Values from experiment

| formula | resistivity [μΩ cm], measured |
|---|---|
| SrFe2As2 (I4/mmm, ceramic, ThCr2Si2-type tetragonal, 300 K) | 830 |
| CsFe2As2 (I4/mmm, 122-type iron pnictide, 300 K) | 590 |